{"compound": "amorphous Si29Se40Te31", "method": "r²SCAN with HSE06's shift", "remark": "a learned potential made the glass; this method failed a lab check: Tauc gap, between like materials", "theoretical Tauc optical gap [eV]": 1.647}
{"compound": "CuPd14Sb", "space_group": "Amm2, #38", "method": "DFT-r2SCAN", "total spin magnetization with SOC [μB per formula unit]": 1.77}
{"compound": "NaCl-type SrTe", "system": "tellurium vacancy", "method": "DFT-HSE06", "remark": "further charges may be stable", "(2+/1+) double donor level above the valence band [eV]": 1.16, "(2+/1+) double donor level below the conduction band [eV]": 1.29, "(1+/0) donor level above the valence band [eV]": 2.06, "(1+/0) donor level below the conduction band [eV]": 0.38}
{"compound": "ZnWO4", "space_group": "P2/c", "method": "AM05", "sound velocity, longitudinal [km/s]": 5.19, "v_T [km/s]": 2.51, "Debye temp. [K]": 373}
{"compound": "LaRh2IrGa4", "space_group": "R-3m", "method": "DFT-r2SCAN", "orbital-resolved DOS at E_F for La 5d (eV⁻¹ per La atom)": 0.48, "orbital-resolved DOS at E_F for La 4f (eV⁻¹ per La atom)": 0.071, "orbital-resolved DOS at E_F for Rh 4d (eV⁻¹ per Rh atom)": 0.31, "orbital-resolved DOS at E_F for Ir 5d (eV⁻¹ per Ir atom)": 0.28, "orbital-resolved DOS at E_F for Ga 4s (eV⁻¹ per Ga atom)": 0.012, "orbital-resolved DOS at E_F for Ga 4p (eV⁻¹ per Ga atom)": 0.19}
{"compound": "FrSbS2", "space_group": "C2/c, #15", "method": "r²SCAN+rVV10", "theoretical direct gap E_g^dir [eV]": 2.01, "theoretical E_g (with SOC) [eV]": 1.99, "theoretical direct gap E_g,dir with spin-orbit coupling included [eV]": 1.99}
{"compound": "InRh2Y2", "space_group": "Immm, #71", "method": "DFT-PBEsol", "N(E) within ~0.2 eV of E_F [states/eV per atom]": 0.613, "shear modulus (VRH average) [GPa]": 35.28, "Hill-averaged Young's modulus [GPa]": 95.80, "orientationally averaged unscreened plasma frequency [eV]": 3.734, "product of resistivity and electron mean free path, averaged over directions [10⁻¹⁶ Ω m²]": 16.15, "Poisson's ratio ν_H in the Hill approximation": 0.358}
{"compound": "MgBiSrBaO6", "space_group": "F-43m, #216", "method": "DFT-r2SCAN", "EFG V_zz (Ba) [×10²¹ V/m²]": 0.00, "EFG V_zz (Sr) [×10²¹ V/m²]": 0.00, "EFG V_zz (Bi) [×10²¹ V/m²]": 0.00, "EFG V_zz (Mg) [×10²¹ V/m²]": 0.00, "EFG V_zz (O) [×10²¹ V/m²]": 6.33, "η of the EFG at O": 0.34}
{"compound": "TeI2", "space_group": "Pnnm, #58", "method": "DFT-HSE06", "theoretical direct gap E_g^dir [eV]": 1.31}
{"compound": "C6H6Cl2FeN2S2", "space_group": "C2/c, #15", "system": "(100) surface plane, terminated by H over C, from the bulk band edges", "method": "r²SCAN+rVV10", "surface ionisation energy [eV]": 3.0}
{"compound": "rosiaite-type NiSb2O6", "space_group": "P-31m, #162", "system": "at 3 GPa", "method": "DFT-r2SCAN", "unit-cell parameter a [Å]": 5.151, "unit-cell parameter c [Å]": 4.366, "density ρ [g/cm³]": 6.590, "mean nearest-neighbor separation [Å]": 2.000, "shortest Ni–neighbor distance in the first coordination shell [Å]": 2.116, "longest Ni–neighbour distance in the first coordination sphere [Å]": 2.116, "measured": "NiSb2O6 (P-31m) at ambient pressure: a = 5.076, c = 4.533 Å (powder XRD)"}
{"compound": "SrAsH", "space_group": "P2_1/m, #11", "system": "-1.6% biaxial strain in the (010) plane", "method": "DD-RSH-CAM", "theoretical energy band gap [eV]": 1.4}
{"compound": "ThGeTe", "space_group": "I4/mmm, #139", "method": "HSE06 with spin–orbit coupling", "Seebeck coefficient S_a of the undoped material at 600 K [μV/K]": -16, "Seebeck coefficient S_a of the undoped material at 900 K [μV/K]": -11, "Seebeck coefficient S_c of the undoped material at 300 K [μV/K]": 24, "Seebeck coefficient S_c of the undoped material at 600 K [μV/K]": 44, "Seebeck coefficient S_c of the undoped material at 900 K [μV/K]": 61}
{"compound": "VCuKCl6", "space_group": "C2, #5", "method": "r²SCAN+U+rVV10", "electron density-of-states effective mass [mₑ]": 4.6, "conduction-band effective DOS at 300 K [per cm³]": 2.5e+20, "separation between the lowest conduction band and the next one of the same spin [eV]": 0.55, "energy of the opposite-spin conduction band minimum above the CBM [eV]": 1.87, "m_h [mₑ]": 8.3, "density-of-states mass m_d* for holes [mₑ]": 7.0}
{"compound": "Zn5AgBa2", "space_group": "Cmcm, #63", "method": "DFT-r2SCAN", "CIELAB lightness L*": 85, "a*": -2, "color parameter b*": 10, "C*": 10}
{"compound": "Au2ThGe2", "space_group": "I4/mmm, #139", "method": "DFT-r2SCAN", "η of the EFG at Th": 0.00, "EFG V_zz (Ge) [×10²¹ V/m²]": 5.73, "η of the EFG at Ge": 0.00}